Computed values

formula	space group	system	method	remark	result	lab value
NaPb2PuO6	R3	-	r²SCAN+U	-	Pu spin moment magnitude (with SOC) 1.15 Bohr magnetons; net spin magnetisation including spin-orbit coupling 0.96 μB per formula unit	-
Pt2Al3	P-3m1	+2% uniaxial strain along [11-20], other dimensions held	EAM (force field)	doubtful: the cell's symmetry or starting geometry may have kept it from a lower structure	strain energy 1.275 meV/atom; uniaxial stress (tension positive) 0.969 GPa	-
monoclinic GaAl3N4	Pm	-	evGW0 from r²SCAN	-	E_g^dir (evGW₀) 5.76 eV	Al0.75Ga0.25N (alloy, wurtzite, P63mc): band gap 5.25 eV (film, 300 K, deep-UV photoluminescence)
trigonal Y2Se	P-3m1	-	r²SCAN+rVV10	-	ρλ along the worst axis 65.8 ×10⁻¹⁶ Ω m²	-
monoclinic MgSn2F6	P21/c	(001) surface plane, Sn termination above F	r²SCAN	-	isotropic part of the surface stress tensor (positive for tension) 0.3 N/m	-
orthorhombic LaTc2C2	Fddd	-	r²SCAN	-	La 5d projected DOS at the Fermi level (states/eV per La atom) 0.21; La 4f projected DOS at the Fermi level (states/eV per La atom) 0.089; Tc 4d projected DOS at the Fermi level (states/eV per Tc atom) 0.73; C 2p projected DOS at the Fermi level (states/eV per C atom) 0.077	-
monoclinic BaCuF5	C2/m	-	r²SCAN shifted to the HSE06 gap	-	n_∞ 1.74; optical dielectric constant 3.02; RI at 589 nm 1.80; double refraction at long wavelengths 0.216; birefringence at 589 nm 0.286; reciprocal dispersive power 14	-
orthorhombic Ga2AlN3	Imm2	p-type conduction	r²SCAN + spin-orbit coupling	-	absolute Seebeck coefficient S(T = 900 K) at doping level N = 1e+18 cm⁻³ 798 μV K⁻¹; absolute Seebeck coefficient S(T = 900 K) at doping level N = 1e+19 cm⁻³ 600 μV K⁻¹; absolute Seebeck coefficient S(T = 900 K) at doping level N = 1e+20 cm⁻³ 402 μV K⁻¹; absolute Seebeck coefficient S(T = 900 K) at doping level N = 1e+21 cm⁻³ 213 μV K⁻¹	-
tetragonal Cs2In3	I4/mmm	p-type conduction	r²SCAN + spin-orbit coupling	The undoped crystal's own electrons and holes change the coefficient by 10 μV/K or more up to 10²⁰ per cm³ at 300 K, up to 10²⁰ at 600 K and up to 10²⁰ at 900 K, and the second set's often at heavier doping and lower temperature too. Those values, of which some even have their sign reversed, hang on the overlap, and on giving electrons and holes the same relaxation time. r2SCAN can close a real gap. HSE06 gives these bands a gap of 0.16 eV	absolute Seebeck coefficient S(T = 300 K) at doping level N = 1e+18 cm⁻³ -83 μV K⁻¹; absolute Seebeck coefficient S(T = 300 K) at doping level N = 1e+19 cm⁻³ -60 μV K⁻¹; absolute Seebeck coefficient S(T = 300 K) at doping level N = 1e+20 cm⁻³ 90 μV K⁻¹; absolute Seebeck coefficient S(T = 300 K) at doping level N = 1e+21 cm⁻³ 19 μV K⁻¹	-
orthorhombic LaNiGaSi	Cmcm	-	r²SCAN	without LO-TO splitting	highest optical phonon frequency at Γ 317 cm^-1	-
cubic Na3Pd	Fm-3m	(100) surface plane	r²SCAN	perhaps lowered by a distortion	specific surface energy 0.30 J/m²	-
monoclinic Pd(NO3)2·2H2O	P21/c	-	r²SCAN+rVV10	-	rate of change of the band gap with pressure -3.9 meV/GPa; calculated volumetric deformation potential of the energy gap 0.10 eV; calculated volume deformation potential of the minimum direct band gap 0.26 eV; K 24.7 GPa	-
rhombohedral Co3Ti2S2	R-3m	in the Co3Sn2S2 lattice	GGA-PBEsol	-	average nearest-neighbor distance 2.317 angstrom; average distance from the Ti site to its first coordination shell 2.664 angstrom	-
Y3BiSe	Pnma	-	r²SCAN+rVV10	-	Y 4d projected DOS at the Fermi level (states/eV per Y atom) 0.67; Bi 6s projected DOS at the Fermi level (states/eV per Bi atom) 0.014; Bi 6p projected DOS at the Fermi level (states/eV per Bi atom) 0.065; Se 4p projected DOS at the Fermi level (states/eV per Se atom) 0.060	-
ScB2(0001) grown on SrTa4O11(10-12)	-	-	r²SCAN+rVV10	this method failed a lab check: work of separation	work per unit area to separate the interface into two free surfaces 2.83 J/m²	-
orthorhombic InAl3PAs3	Pmm2	ε = -3% along [010], all other strain components zero	r²SCAN+D3(BJ)-ATM	without LO-TO splitting	highest optical phonon frequency at Γ 441 cm^-1	-
monoclinic CaGa4O7	C2/c	W-for-Ca substitution, substituted fraction x = 1/4	GGA-PBEsol	-	ΔE_sub 8.34 eV	-
orthorhombic HfNiGa2	Cmcm	-	r²SCAN	-	elastic tensor component C44 72.6 GPa; elastic tensor component C55 129 GPa; elastic tensor component C66 65.3 GPa	-
rhombohedral Ca2PI	R-3m	for T = 600 K	r²SCAN+rVV10	-	50% quantile of the κ_L-weighted phonon frequency distribution 60 cm^-1; 90% quantile of the κ_L-weighted phonon frequency distribution 221 cm^-1	-
P4mm BaTiO3(100) on P42/nmc HfO2(001)	-	-	r²SCAN+rVV10	-	work per unit area to separate the interface into two free surfaces 1.51 J/m²; shortest interatomic distance across the interface 1.94 angstrom	-
N-terminated TaN(10−12) (tungsten carbide type) covered by Ni(111)	-	-	r²SCAN+rVV10	-	reversible work per unit area to separate the interface into two free surfaces 2.75 J/m²; interfacial work of adhesion (bounded above by 2γ of the metal) 2.75 J/m²; wetting angle θ 83.6 deg; interfacial spacing d 1.53 angstrom	-
monoclinic Ta2CrMn2V	C2/m	-	GGA-PBEsol	-	bulk modulus 246 GPa	-
hexagonal SrAlGe	P63/mmc	-	r²SCAN	-	average volume per atom 25.5 A^3/atom	-
monoclinic RbAgZrSeS2	P21/m	-	r²SCAN+rVV10	-	rubidium 4p occupation number per atom 6.0; Rb 4p-band center vs. VBM (occupied states) -11.24 eV; silver 4d occupation number per atom 9.8; Ag 4d-band center vs. VBM (occupied states) -4.47 eV; zirconium 4d occupation number per atom 2.6; selenium 4p occupation number per atom 4.8	-